Computed values

With r2SCAN+rVV10, we obtain for In3S2Se2 (C2/m) a computed band gap of 0.00 eV.

Calculations on CdPb3SSe3 (Imm2) (under biaxial strain of +1% in the (001) plane, other dimensions fixed) with r2SCAN+rVV10 yield a lowest optical phonon at the zone centre (negative if imaginary) of 17.75 cm⁻¹.

Calculations on Hf2ZrPd3Zn6 (Imm2) with HSE06 yield a volume of 16.1 Å³/atom.

With vdW-DF3-opt2, we obtain for C15 TaV2 a magnetic moment of 0.00 μB/atom.

Calculations on MnNbTa2 (P4/mmm) with r2SCAN yield a plasma frequency of 6.36 eV, a rms Fermi velocity of 6.23 ×10⁵ m/s, a resistivity times mean free path of 7.85 ×10⁻¹⁶ Ω m², a lowest plasma frequency of 5.11 eV, a highest plasma frequency of 6.90 eV and a resistivity times mean free path along best axis of 6.81 ×10⁻¹⁶ Ω m².

Calculations on ordered SiSe0.5S1.5 (Cm) with r2SCAN+rVV10 yield an electron mass (at 9° from the normal to the ab plane) of 0.63 m_e, an electron mass (at 9° from a) of 0.82 m_e and an electron mass (along b) of 2.0 m_e.

With LDA, we obtain for CH5NO2 (Pc) (at p = 3 GPa) a volume of 7.0 Å³/atom.

With r2SCAN, we obtain for CuHf5Sb3 (P6_3/mcm) a mean on site force constant (Hf) of 157 N/m, a mean on site force constant (Cu) of 98 N/m and a mean on site force constant (Sb) of 163 N/m.

Calculations on Co15FeTi16 (Fm-3m) with r2SCAN yield a density of states within about 0.4 eV of the Fermi level of 0.602 states/eV per atom, a spin polarisation near the Fermi level of 62.03 % and a largest spin moment on one atom of 1.434 μB.

With r2SCAN+rVV10, we obtain for ordered W0.75Mo0.25Se0.5S1.5 (P6_3/mmc) a bulk modulus of 57 GPa.

Calculations on electrons in SD-Li2NO2P with HSE06 + spin-orbit coupling yield a Seebeck coefficient at 600 K (doping 1e+18 per cm³) of -516 μV/K, a Seebeck coefficient at 600 K (doping 1e+19 per cm³) of -320 μV/K, a Seebeck coefficient at 600 K (doping 1e+20 per cm³) of -142 μV/K and a Seebeck coefficient at 600 K (doping 1e+21 per cm³) of -70 μV/K.

Calculations on electrons in InSbSe (Cm) with HSE06 + spin-orbit coupling yield a highest power factor over relaxation time (300 K) of 8.7 ×10¹⁰ W/(m K² s), a highest power factor over relaxation time (600 K) of 29 ×10¹⁰ W/(m K² s) and a highest power factor over relaxation time (900 K) of 48 ×10¹⁰ W/(m K² s).

Calculations on V_S in DyKS2 (R-3m) with r2SCAN+rVV10 with HSE06 band edges (remark: further charges may be stable) yield a unpaired electrons (charge +2) of 0.00, a unpaired electrons (charge +1) of 1 and a unpaired electrons (charge 0) of 0.00.

Experimentally, Mg2O4Si (Imma) has a formation enthalpy of -2147 kJ/mol, or -3.179 eV/atom (powder, 298 K, drop-solution calorimetry). With r2SCAN+D3(BJ), we obtain for wadsleyite (Mg2O4Si) a formation energy of -3.09 eV/atom.

Calculations on PdTe (Fm-3m) with r2SCAN yield a bulk modulus of 102 GPa.

With GW (G0W0@HSE06), we obtain for In2Sb4SnZn (I-42m) a computed least direct gap of 0.43 eV, a quasiparticle weight at valence top of 0.75 and a quasiparticle weight at conduction bottom of 0.76.